We ran r2SCAN+rVV10 on hexagonal TiTe$_2$ (P6$_3$mc, #186) and found that its Bader partial charge averaged over Ti sites is 1.48 e and its Bader partial charge averaged over Te sites is -0.74 e.

We ran r2SCAN + spin-orbit coupling on Y3Fe13B2 (P6/mmm) and found that its magnetocrystalline anisotropy energy per unit volume is -1.21 MJ/m³, its magnetocrystalline anisotropy energy is -0.14 meV per magnetic atom and its spin magnetization is 1.35 T.

We ran r2SCAN+rVV10 on K3Br2F (Pnma) and found that its V$_{zz}$(F) is -0.44 ×10²¹ V/m² and its asymmetry parameter of the electric field gradient at F is 0.16.

We ran DFT-r2SCAN on monoclinic AuPd$_3$Zr$_4$ (Pm, #6) and found that its E$_{form}$ is -0.64 eV/atom.

We ran DFT-r2SCAN on orthorhombic AgPd$_6$Ca$_5$ (Immm, #71) and found that its interband part of Im ε(ω) at a photon energy of 3 eV is 7.3 and its interband part of Im ε(ω) at a photon energy of 5 eV is 4.2.

We ran DFT-r2SCAN on tetragonal Pt$_2$Si$_3$ (P$\bar{4}$m2, #115) and found that its volume is 17.6 Å^3/atom.

When orthorhombic V$_3$O$_2$F$_5$ (Immm, #71) (T = 300 K) is calculated with r2SCAN+U, the κ$_{lat}$ (a axis) is 14 W/(m·K), the lattice thermal conductivity along [010] is 11 W/(m·K) and the κ$_{ph}$ ∥ c is 4.9 W/(m·K).

We ran DFT-r2SCAN on orthorhombic SnPt$_8$La$_2$ (Amm2, #38) and found that its real part of the dielectric function at 633 nm is -4.3 and its imaginary part of the dielectric function at 633 nm is 21.

We ran DFT-r2SCAN on O-site C next to O-site Cl in β-Ga$_2$O$_3$ (C2/m, #12) and found that its metastable (+4/+3) defect level above the top of the valence band is 1.05 eV, its metastable (+3/+2) defect level above the top of the valence band is 1.29 eV, its metastable (+2/+1) defect level above the top of the valence band is 0.84 eV, its metastable (+1/0) defect level above the top of the valence band is 2.66 eV and its metastable acceptor ionization energy (0/−1) is 1.99 eV.

We ran r2SCAN+rVV10 on Aem2 Bi$_2$TeO$_5$ (100) covered by P6$_3$/mmc Ru (10$\bar{1}$0) and found that its shortest interfacial contact distance is 2.03 angstrom and its interfacial dipole shift is 0.82 eV.

We ran DFT-HSE06 on K2CrVN4 (I-4) and found that its highest Cr on-site moment magnitude within atom-centered spheres is 0.97 μ_B, its highest V on-site moment magnitude within atom-centered spheres is 0.38 μ_B and its highest N on-site moment magnitude within atom-centered spheres is 0.17 μ_B.

We ran DFT-r2SCAN on MnNi6Zn5 (Cmmm) and found that its first-neighbor distance r(Ni–Zn) is 2.48 angstrom and its first-neighbor distance r(Mn–Ni) is 2.50 angstrom.

When Li4Ba (P63/mmc) is calculated with DFT-r2SCAN, the reflectance (λ = 450 nm) is 78 %, the reflectance (λ = 550 nm) is 81 %, the reflectance (λ = 633 nm) is 81 % and the reflectance (λ = 650 nm) is 81 %.

When monoclinic Hg$_3$TeSe$_2$ (Cc, #9) is calculated with r2SCAN+rVV10, the volume is 30.8 Å^3/atom.

When antifluorite K$_2$Se is calculated with r2SCAN+rVV10, the Bader partial charge averaged over K sites is 0.77 e and the Bader partial charge averaged over Se sites is -1.54 e.

We ran DFT-r2SCAN on orthorhombic RuCr$_3$Zr$_2$ (Cmcm, #63) and found that its ρλ product along the least favorable axis is 24.4 ×10⁻¹⁶ Ω m² and its transport spin polarization is -21 %.

We ran DFT-HSE06 on O vacancy in AgMoSbO6 (P-31c) (remark: further charges may be stable; The perfect crystal gains by a distortion that a defect or a carrier set off in another calculation, so it is probably unstable at 0 K, and these numbers are for the undistorted form) and found that its (+2/0) defect level above the top of the valence band is 0.75 eV and its (+2/0) defect level below the bottom of the conduction band is 0.59 eV.

We ran r2SCAN+U on monoclinic NiLi$_2$P$_2$O$_7$ (P2$_1$, #4) and found that its E$_{form}$ is -2.38 eV/atom.

When monoclinic PdHg$_2$Rb$_2$Cl$_8$ (C2/m, #12) is calculated with r2SCAN+rVV10, the volume is 26.8 Å^3/atom. When it is measured, the volume is 27.85 Å³/atom (diffraction).

We ran r2SCAN+rVV10 on triclinic InSe$_3$ (P1, #1) (remark: without LO-TO splitting) and found that its maximum zone-center phonon frequency (no LO-TO splitting) is 262 1/cm.

We ran DFT-r2SCAN on cubic PdHgTl$_2$F$_6$ (Fm$\bar{3}$m, #225) and found that its hull distance is 37 meV/atom, its cohesive energy (E$_{coh}$) is 3.08 eV/atom, its ρ is 8.00 g cm⁻³ and its formation energy E$_f$ calculated with spin–orbit coupling (SOC) is -1.634 eV/atom.

When tetragonal Zn$_3$Pd$_2$Hf (P4mm, #99) is calculated with DFT-r2SCAN, the reflectance (λ = 450 nm) is 42 %, the reflectance (λ = 550 nm) is 55 %, the reflectance (λ = 633 nm) is 58 % and the reflectance (λ = 650 nm) is 61 %.

We ran DFT-HSE06 on Ba3CoScO6 (R-3c) and found that its computed E$_{gap}$ is 4.45 eV.

When W-site Mo in D1a Ni$_4$W (with 16.7% molybdenum) is calculated with DFT-HSE06, the electronic DOS in a window of about ±0.4 eV centered on the Fermi energy is 0.538 states/eV per atom.